Computed values

Within HSE06, monoclinic CdSnSiO5 [C2/c, monoclinic] (external pressure of 4 GPa) (remark: without LO-TO splitting) is found to have a highest phonon wavenumber at q = 0 (without LO–TO splitting) of 987 cm-1.

Within r2SCAN+rVV10, orthorhombic ordered Ba0.75Ca0.25Se [Cmmm, orthorhombic] (remark: without LO-TO splitting) is found to have a highest phonon wavenumber at q = 0 (without LO–TO splitting) of 174 cm-1.

Within PET-OMat-S (machine-learned potential), Ir2CuNi [I-4m2] (remark: without LO-TO splitting) is found to have a highest phonon wavenumber at q = 0 (without LO–TO splitting) of 237 cm-1.

Within r²SCAN, orthorhombic Sr3O2(AsO4) [Cmc2_1, orthorhombic] (remark: without LO-TO splitting) is found to have a highest phonon wavenumber at q = 0 (without LO–TO splitting) of 814 cm-1.

Within r2SCAN+U, monoclinic ZnInTiF6 [C2/c, monoclinic] (remark: has imaginary modes; without LO-TO splitting) is found to have a highest phonon wavenumber at q = 0 (without LO–TO splitting) of 540 cm-1.

orthorhombic CaMn2O4 [Cmcm, orthorhombic] was studied in r2SCAN+U (remark: has imaginary modes; without LO-TO splitting), where its highest phonon wavenumber at q = 0 (without LO–TO splitting) equals 727 cm-1.

trigonal Pd2In3 [P-3m1, trigonal] (ε_[0001] = -1.2%, uniaxial) was studied in HSE06 (remark: doubtful: the k-mesh, or the interpolation on it, may be too coarse; without LO-TO splitting), where its highest phonon wavenumber at q = 0 (without LO–TO splitting) equals 198 cm-1.

Within r2SCAN+rVV10, hexagonal ordered Ba1.5Sr1.5SbN [P6_3/mmc, hexagonal] (remark: has imaginary modes; without LO-TO splitting) is found to have a highest phonon wavenumber at q = 0 (without LO–TO splitting) of 420 cm-1.

orthorhombic RbKAlF5 [Pmmm, orthorhombic] (applied [010]–[100] shear of +3%) was studied in r²SCAN (remark: without LO-TO splitting), where its highest phonon wavenumber at q = 0 (without LO–TO splitting) equals 636 cm-1.

Experiment gives Sr2NiTeO6 (C2/m) a highest zone-centre phonon of 762 cm⁻¹ (powder, Raman). Within r2SCAN+U, double perovskite Sr2NiTeO6 [C2/m] (remark: without LO-TO splitting) is found to have a highest phonon wavenumber at q = 0 (without LO–TO splitting) of 744 cm-1.

TiPt6Pd [P4/mmm] (-1% biaxial strain in the (001) plane) was studied in EAM (force field) (remark: without LO-TO splitting), where its highest phonon wavenumber at q = 0 (without LO–TO splitting) equals 254 cm-1.

In experiments on CsI3 (Pnma), the highest zone-centre phonon is 149 cm⁻¹ (far-IR spectroscopy). rhombohedral CsI3 [R-3m, rhombohedral] was studied in PBEsol (remark: without LO-TO splitting), where its highest phonon wavenumber at q = 0 (without LO–TO splitting) equals 138 cm-1.

Within r²SCAN, NbO2 [P21/c] (remark: without LO-TO splitting) is found to have a highest phonon wavenumber at q = 0 (without LO–TO splitting) of 623 cm-1.

L12 ZrAl3 (lattice fixed to that of ZrPt3) was studied in optB88-vdW (remark: without LO-TO splitting), where its highest phonon wavenumber at q = 0 (without LO–TO splitting) equals 330 cm-1.

Within PET-OMat-S (machine-learned potential), monoclinic Co2Al3Ni3 [Pm, monoclinic] (remark: without LO-TO splitting) is found to have a highest phonon wavenumber at q = 0 (without LO–TO splitting) of 364 cm-1.

hexagonal MnCrP2 [P6_3/mmc, hexagonal] was studied in PBEsol (remark: without LO-TO splitting), where its highest phonon wavenumber at q = 0 (without LO–TO splitting) equals 443 cm-1.

Within HSE06, Co2Si [Fm-3m] (+2% biaxial strain in the (001) plane, other dimensions held) (remark: without LO-TO splitting) is found to have a highest phonon wavenumber at q = 0 (without LO–TO splitting) of 423 cm-1.

tetragonal ScZrSi2Bi2 [P4mm, tetragonal] was studied in PBEsol (remark: without LO-TO splitting), where its highest phonon wavenumber at q = 0 (without LO–TO splitting) equals 310 cm-1.

Within PBEsol, hexagonal SrZnOTe [P6_3mc, hexagonal] ((10-10) biaxial strain, ε = +1.5%) (remark: without LO-TO splitting) is found to have a highest phonon wavenumber at q = 0 (without LO–TO splitting) of 562 cm-1.

Within HSE06, trigonal Li3ScAs2 [P-3m1, trigonal] (lattice fixed to that of Li3GdAs2) (remark: without LO-TO splitting) is found to have a highest phonon wavenumber at q = 0 (without LO–TO splitting) of 425 cm-1.

tetragonal CuAg8 [I4/mmm, tetragonal] was studied in r²SCAN (remark: without LO-TO splitting), where its highest phonon wavenumber at q = 0 (without LO–TO splitting) equals 159 cm-1.

tetragonal BaHgBiH [P4/nmm, tetragonal] was studied in r²SCAN (remark: without LO-TO splitting), where its highest phonon wavenumber at q = 0 (without LO–TO splitting) equals 655 cm-1.

cubic ScIrRh6 [Fm-3m, cubic] was studied in PET-MAD-S 1.6 (machine-learned potential) (remark: without LO-TO splitting), where its highest phonon wavenumber at q = 0 (without LO–TO splitting) equals 261 cm-1.

Within r²SCAN, monoclinic NaLiZrSe3 [C2/m, monoclinic] ((001) biaxial strain, ε = -0.8%) (remark: without LO-TO splitting) is found to have a highest phonon wavenumber at q = 0 (without LO–TO splitting) of 281 cm-1.

tetragonal Nb2CrZn [P4/mmm, tetragonal] (lattice fixed to that of Nb2MoZn) was studied in PBEsol (remark: without LO-TO splitting), where its highest phonon wavenumber at q = 0 (without LO–TO splitting) equals 250 cm-1.

rhombohedral Cd3Be4S6Se [R3m, rhombohedral] was studied in r²SCAN (remark: without LO-TO splitting), where its highest phonon wavenumber at q = 0 (without LO–TO splitting) equals 641 cm-1.

Within PET-MAD-S 1.6 (machine-learned potential), tetragonal Rb2SrCdAs2 [P-4m2, tetragonal] (remark: without LO-TO splitting) is found to have a highest phonon wavenumber at q = 0 (without LO–TO splitting) of 190 cm-1.

trigonal Pb2SnSTe2 [P-3m1, trigonal] was studied in SevenNet-l3i5 (machine-learned potential) (remark: without LO-TO splitting), where its highest phonon wavenumber at q = 0 (without LO–TO splitting) equals 181 cm-1.

cubic Cr3IrN [Pm-3m, cubic] was studied in r²SCAN (remark: without LO-TO splitting), where its highest phonon wavenumber at q = 0 (without LO–TO splitting) equals 651 cm-1.

Within MACE-MPA-0 (machine-learned potential), rhombohedral BaHfTe3 [R-3c, rhombohedral] (remark: without LO-TO splitting) is found to have a highest phonon wavenumber at q = 0 (without LO–TO splitting) of 161 cm-1.

Within MACE-MPA-0 (machine-learned potential), tetragonal Ca2LiPt4Ge3 [P-4m2, tetragonal] (remark: without LO-TO splitting) is found to have a highest phonon wavenumber at q = 0 (without LO–TO splitting) of 355 cm-1.

Within rVV10, trigonal PtSeTe [P-3m1, trigonal] (remark: without LO-TO splitting) is found to have a highest phonon wavenumber at q = 0 (without LO–TO splitting) of 189 cm-1.